tetragonal BaMn<sub>2</sub>O<sub>6</sub>Pu (P4/mmm) / r2SCAN+U / density 8.22 g/cm³ / energy above competing phases 67 meV/atom / states at Fermi level 0.32 per eV per atom
L11 CuPt (R-3m) / PET-MAD-S 1.6 (machine-learned potential) / volume 13.6 Å³ per atom
rock-salt CsBr (Fm-3m) / DFT-PBEsol / shear modulus (Hill average) 5.70 GPa / Young's modulus (Hill average) 14.87 GPa / elastic constant C11 30.10 GPa / elastic constant C12 3.88 GPa / elastic constant C44 3.01 GPa [experimental value: CsBr (Pm-3m): shear modulus 9 GPa (polycrystal, 260 K, Hill average computed from single-crystal elastic constants), Young's modulus 22 GPa]
NiAs-type PtSn (P6<sub>3</sub>/mmc) / optB88-vdW (remark: without LO-TO splitting) / highest zone-center phonon frequency 169 cm⁻¹
CuTa2Se4 (Pm) / r2SCAN with spin-orbit coupling / mean spin splitting at the Fermi level in r2SCAN 136 meV
tetragonal AsClFe<sub>2</sub> (P4mm), 2D form, 2 layers / PBE+D3(BJ) / cleavage energy 0.41 J/m²
trigonal In<sub>3</sub>LuY<sub>4</sub> (P-31m) / DFT-r2SCAN / theoretical band gap 0.00 eV
4H-Ag (P63/mmc), -4.5% biaxial strain in the (0001) plane / DFT-PBEsol / volume 15.7 Å³ per atom [experimental value: unstrained Ag (P63/mmc): volume 18.04 Å³/atom (diffraction)]
orthorhombic Cu<sub>2</sub>NaO<sub>2</sub> (Pnma) / DFT-r2SCAN / density 5.12 g/cm³ / energy above competing phases -34 meV/atom / cohesive energy 3.91 eV/atom
cubic Ca<sub>2</sub>PtZn (Fm-3m) / DFT-r2SCAN / net magnetic moment 0.00 μB per atom
fcc Ti, at 4 GPa / DFT-PBE / density of states within about 0.2 eV of the Fermi level 1.657 states/eV per atom / mean Fermi velocity 3.527 10⁵ m/s / Drude plasma energy (mean over directions) 5.985 eV / resistivity times mean free path, ρλ (mean over directions) 5.288 10⁻¹⁶ Ω m² [experimental value: Ti (P63/mmc) at ambient pressure: plasma energy 2.52 eV (Drude fit by eye to infrared optical constants)]
2H-SiC (P63mc), -1% biaxial strain in the (10-10) plane / r2SCAN+rVV10 / energy relative to the unstrained cell 3.993 meV/atom / mean in-plane stress, positive in tension -6.054 GPa
Bi2O3 (Pnma) / DFT-r2SCAN / net magnetic moment 0.00 μB per atom
cubic Ge<sub>2</sub>RuW (Fm-3m) / DFT-PBE / formation energy 0.26 eV per atom
orthorhombic B<sub>2</sub>PdW<sub>2</sub> (Immm) / PET-OMat-S (machine-learned potential) / lowest optical phonon at the zone centre (negative if imaginary) 133.1 cm⁻¹
triclinic AsS<sub>6</sub>Sb<sub>3</sub> (P-1) / r2SCAN+rVV10 / density 4.12 g/cm³ / energy above competing phases 26 meV/atom / cohesive energy 3.25 eV/atom
IrPS (P213) / r2SCAN+rVV10 / theoretical band gap 2.05 eV
trigonal CdCuNaS<sub>2</sub> (P3m1) / DFT-r2SCAN / net magnetic moment 0.00 μB per atom
tetragonal Pt<sub>2</sub>Si (100) (I4/mmm), 11.8 Å film / PET-OMat-S (machine-learned potential) / surface energy 1.45 J/m²
Ga(OH)F2 (C2) / DFT-HSE06 / theoretical least direct gap 6.12 eV
monoclinic MgMnSb<sub>2</sub>Sr (C2) / DFT-r2SCAN / spin polarisation of a current along its best direction 0.0 % / largest altermagnetic splitting 0.00 eV / mean altermagnetic splitting 0.000 eV / lead of the best altermagnetic order over the best other -14.4 meV per magnetic atom
tetragonal Mo<sub>2</sub>Se (P4/nmm) / r2SCAN+rVV10 / highest plasma frequency of any direction 5.46 eV / mean plasma frequency within the layers 5.46 eV
SrNiF4 (Cmc21) / r2SCAN+U / density 4.59 g/cm³ / energy above competing phases 14 meV/atom
monoclinic C<sub>2</sub>Li<sub>2</sub>MgO<sub>6</sub> (C2/m) / DFT-HSE06 / formation energy -2.01 eV per atom